- MnFe7 [I4/mmm]: DFT (r2SCAN) bulk modulus B$_{0}$ 157 GPa
- NaRbO (100) surface [P4/nmm], terminated by NaRbO over NaRbO, from the bulk band edges: hybrid DFT (HSE06) surface ionization potential 3.25 eV
- ditantalum pentoxide (Ta$_{2}$O$_{5}$) [C2]: hybrid DFT (HSE06) calculated lowest direct bandgap 4.43 eV, calculated band-gap energy (incl. SOC) 3.89 eV, calculated smallest direct gap including spin–orbit coupling (SOC) 4.40 eV; vs experimental value: Ta2O5 (Amm2): band gap = 4.0 eV (powder, diffuse reflectance)
- KCuF3 [P4/mbm], at 300 K: DFT (r2SCAN) frequency ω at which the normalized cumulative κ$_{L}$ reaches 50% 79 cm-1, frequency ω at which the normalized cumulative κ$_{L}$ reaches 90% 328 cm-1
- CdTl$_{2}$Br$_{2}$F$_{2}$ [I4/mmm]: r²SCAN+rVV10 avg. Bader charge (Tl) 0.75 e, avg. Bader charge (Cd) 1.34 e, avg. Bader charge (Br) -0.61 e, avg. Bader charge (F) -0.80 e
- Zn$_{5}$SeS$_{4}$ [I$\bar{4}$m2], V$_{\mathrm{Se}}$: r²SCAN with HSE06 band edges trap level E$_{t}$ − E$_{v}$ (0/+2) 1.45 eV, trap depth E$_{c}$ − E$_{t}$ (0/+2) 1.59 eV, trap level E$_{t}$ − E$_{v}$ (−1/0) 2.44 eV, trap depth E$_{c}$ − E$_{t}$ (−1/0) 0.60 eV, trap level E$_{t}$ − E$_{v}$ (−2/−1) 2.54 eV, trap depth E$_{c}$ − E$_{t}$ (−2/−1) 0.50 eV
- AlVTi [P6$_{3}$/mmc]: DFT (r2SCAN) Néel temperature T$_{N}$ 1190 K, mean-field ordering temperature 1600 K, Weiss temperature θ$_{W}$ -323 K, spin-wave velocity along the fastest direction 140 km s⁻¹, slowest magnon speed 83 km s⁻¹
- MnSrF$_{5}$ [C2/c], Br$_{\mathrm{F}}$ (site 1 of 3), 1 out of 20: GAM (remark: not the ground state; doubtful: it includes the strain energy of another functional's geometry) ΔE$_{sub}$ 3.09 eV
- MgTiPd4 [Cmmm]: HSE12 lowest zone-center optical phonon frequency (negative if imaginary) 57.33 cm-1
- Ga$_{4}$InZn$_{3}$Ca$_{2}$ [P$\bar{4}$m2]: DFT (r2SCAN) shear modulus μ 38.0 GPa, Young's modulus 94.9 GPa, Poisson's ratio ν 0.25, theoretical density 5.63 g/cm^3, bulk modulus 62.8 GPa, Ranganathan–Ostoja-Starzewski anisotropy index 0.07
- Li$_{2}$MnVP$_{2}$O$_{10}$H$_{2}$ [P$\bar{1}$]: hybrid DFT (HSE06) maximum absolute local magnetic moment on Mn (atomic-sphere integration) 3.38 Bohr magnetons, maximum absolute local magnetic moment on V (atomic-sphere integration) 1.57 Bohr magnetons
- Al$_{2}$SiSe [I$\bar{4}$2d]: HSE06 with spin–orbit coupling Seebeck coefficient S (undoped, DOS scattering, 900 K) -899 μV K⁻¹
- Co$_{3}$PdSiGe$_{3}$ [Cm], biaxial ε$_{∥}$ = -0.8%, (100) plane: MACE-MPA-0 (machine-learned potential) mean atomic volume 13.7 A^3/atom
- Ga$_{3}$Ni$_{2}$Co [P4/mmm]: DFT (r2SCAN) distance between the nearest cobalt and gallium atoms 2.48 Å, distance between the nearest nickel and gallium atoms 2.48 Å
- CuTiSiAs [P4/nmm]: DFT (r2SCAN) avg. Bader charge (Ti) 1.40 e, avg. Bader charge (Cu) 0.11 e, avg. Bader charge (Si) -0.53 e, avg. Bader charge (As) -0.98 e
- Cu2Zn3(AsO4)4 [P1]: DFT (r2SCAN) hole mass 12° off the (010) normal 10 m0, m* of holes at 19° from the normal to (001) 26 m0, m$_{h}$ at 7° to [100] 39 m0
- InYTeS [R3m]: r²SCAN+rVV10 m*$_{DOS}$ (electrons) 5.8 m0, effective DOS N$_{c}$ (T = 300 K) 3.5e+20 cm^-3, energy separation to the next conduction band 0.17 eV, hole mass 0.30 m0, hole density-of-states effective mass 0.33 m0, hole effective density of states (Nv) at 300 K 4.7e+18 cm^-3
- HgAg$_{2}$GeS$_{4}$ [Pc], Hg$_{\mathrm{Ag}}$, Wyckoff position 2a at (0.23, 0.32, 0.75), chemical potentials most favourable to the defect: r²SCAN with HSE06 band edges defect formation energy at the valence band maximum (q = +1) -0.83 eV, defect formation energy at the valence band maximum (q = 0) 0.69 eV, defect formation energy at the valence band maximum (q = -1) 2.55 eV
- V5Mo [P-3m1], +1.2% biaxial strain in the (0001) plane: HISS (remark: doubtful: it relaxed to a cell whose proportions differ from the given one's by over 8%) calculated band gap 0.00 eV
- Al$_{2}$AsBi (110) surface [I$\bar{4}$2d], d$_{slab}$ = 8.5 Å: hybrid DFT (HSE06) E$_{vac}$ − E$_{CBM}$ 3.88 eV
- cubic Laves phase W$_{2}$Hf: PBEsol+DMFT at 600 K with a fixed double counting proportion of states on the magnetic ions at the poorer edge of the DMFT band gap, defined as 0 if the gap is absent or set by a broad band 0.00 %
- AlGaCu$_{2}$Te$_{4}$ [I$\bar{4}$], N$_{\mathrm{Te}}$: r²SCAN+rVV10 with HSE06 band edges trap level E$_{t}$ − E$_{v}$ (−1/0) 0.04 eV, trap depth E$_{c}$ − E$_{t}$ (−1/0) 1.55 eV
- C$_{8}$H$_{18}$MnN$_{16}$O$_{6}$ [P$\bar{1}$]: r²SCAN+rVV10 opposite-spin valence band edge below the VBM 1.39 eV, spin splitting between the conduction band edges 0.01 eV
- Ga$_{5}$Pd$_{2}$La$_{4}$ [P2/m]: DFT (r2SCAN) reflectance (λ = 450 nm) 49 %, reflectance (λ = 550 nm) 57 %, reflectance (λ = 633 nm) 61 %, reflectance (λ = 650 nm) 61 %
- IrCoMnW [Pmmm]: r²SCAN with spin–orbit coupling magnetic anisotropy constant K 12.7 MJ/m³, E$_{MCA}$ 2.1 meV per magnetic atom, spin magnetisation 0.20 T
- Cu$_{3}$BaO$_{4}$ [Cmmm]: DFT (r2SCAN) Ba 5p PDOS per atom integrated over occupied states 5.9, occupied Ba 5p band centre relative to the VBM -12.09 eV, Cu 3d PDOS per atom integrated over occupied states 9.2, occupied Cu 3d band centre relative to the VBM -2.94 eV, O 2p PDOS per atom integrated over occupied states 5.2, occupied O 2p band centre relative to the VBM -3.75 eV
- Sn$_{3}$La$_{5}$O [P6$_{3}$/mcm]: DFT (LDA) density of states within about 0.4 eV of the Fermi energy 0.682 states/eV per atom
- BiBaS$_{2}$F [P4/nmm]: hybrid DFT (HSE06) mean atomic volume 24.8 A^3/atom
- Pd$_{3}$NiP$_{2}$ [Ibam]: DFT (r2SCAN) density of states at the Fermi energy 0.53 per eV per atom
- Ir$_{2}$ZnSr$_{6}$O$_{12}$ [C2/m]: DFT (r2SCAN) electron effective mass along [010] 1.3 m0, electron effective mass along a 1.6 m0
- ML BiOBr on a TiN (110) electrode: r²SCAN+rVV10 (remark: the sheet didn't stay whole) work of adhesion W$_{adh}$ for rigid separation 1.087 J m⁻², sheet-to-surface distance 2.528 Å, contact work function 3.079 eV, vacuum level (VL) shift due to the added sheet 1.081 eV
- NiPS [Pbcn]: r²SCAN+rVV10 Ni 3d PDOS per atom integrated over occupied states 8.8, occupied Ni 3d band centre relative to the VBM -1.84 eV, P 3p PDOS per atom integrated over occupied states 3.3, occupied P 3p band centre relative to the VBM -4.82 eV, S 3p PDOS per atom integrated over occupied states 4.5, occupied S 3p band centre relative to the VBM -4.23 eV